DFT results

## CuAl₃As₂Se₂ (No. 115), magnesium incorporated on the aluminum sublattice, Wyckoff position 2f (0.5, 0.5, 0.25), growth conditions most favorable for the defect
r2SCAN with HSE06 band edges results
formation energy ΔE_f with the Fermi level at the center of the bandgap: 0.57 eV

## Ni₂ZrGe (No. 62)
DFT (r2SCAN) results
crystallographic density D_x: 8.18 g cm⁻³
ΔE vs. competing phases: 70 meV atom⁻¹
cohesive energy: 5.32 eV/atom
N(E_F): 0.48 per eV per atom

## La₁₂Ni₆Te (No. 204)
DFT (r2SCAN) results
density of states at the Fermi energy including spin-orbit interaction: 1.21 per eV per atom

## HgTl (110) (No. 221), 8.0-Å-thick slab
r2SCAN+SOC results
E_surf: 0.30 J/m^2

## SrMgGe (No. 62), native magnesium interstitial
r2SCAN with HSE06 band edges results
remark: further charges may be stable
(2+/1+) charge transition level above the VBM: 0.37 eV
(2+/1+) charge transition level below the CBM: 0.02 eV
(1+/0) charge transition level above the VBM: 0.39 eV
(1+/0) charge transition level below the CBM: 0.01 eV

## KCrP₂S₇ (No. 5)
DFT (r2SCAN) results
averaged K self-IFC: 13 N/m
averaged Cr self-IFC: 188 N/m
averaged P self-IFC: 371 N/m
averaged S self-IFC: 159 N/m

## ordered BSi₁.₅Ge₀.₅P (No. 5)
MS-PBEl results
cell volume per atom: 15.7 Å³ per atom

## CaY(BO₃)(CO₃) (No. 13)
PBEsol ΔSCF, scaled to measurement results
predicted lowest Ce³⁺ 4f → 5d excitation energy: 3.57 eV

## SmNbO₄ (No. 15)
PBE0 results
remark: 4f levels left out
calculated band-gap energy: 6.07 eV
experimental value: band gap = 4.95 eV (monoclinic fergusonite, powder, UV-vis diffuse reflectance)

## Sn₃PoS₈ (No. 166)
r2SCAN+rVV10 results
cell volume per atom: 24.2 Å³ per atom

## Ti₄FeRh₃ (No. 123)
DFT (r2SCAN) results
local magnetic moment on Fe: 1.67 μ_B

## ScCu₃Si₂ (No. 71)
DFT (r2SCAN) results
worst-axis ρ_0λ: 33.6 ×10⁻¹⁶ Ω m²

## Mn₃Pt₄Cu (No. 47)
DFT (r2SCAN) results
elastic modulus c11: 259 GPa
elastic modulus c12: 157 GPa
elastic modulus c13: 157 GPa
elastic modulus c22: 271 GPa
elastic modulus c23: 134 GPa
elastic modulus c33: 267 GPa

## BaPdF4 (P4/mbm), element: F
DFT (PBEsol) results
mean σ_iso(¹⁹F): 578 ppm
range of ¹⁹F NMR shieldings across sites: 0 ppm

## BaLa₂RuO₆ (No. 148), neutral barium-on-lanthanum antisite, 40-atom cell, μ_i = μ_i(pure element)
DFT (r2SCAN) results
defect formation enthalpy ΔH_f: 1.88 eV

## Hf₃ZrO (No. 8)
DFT (r2SCAN) results
crystallographic density D_x: 11.49 g cm⁻³
ΔE vs. competing phases: 59 meV atom⁻¹
cohesive energy: 6.67 eV/atom
N(E_F): 0.53 per eV per atom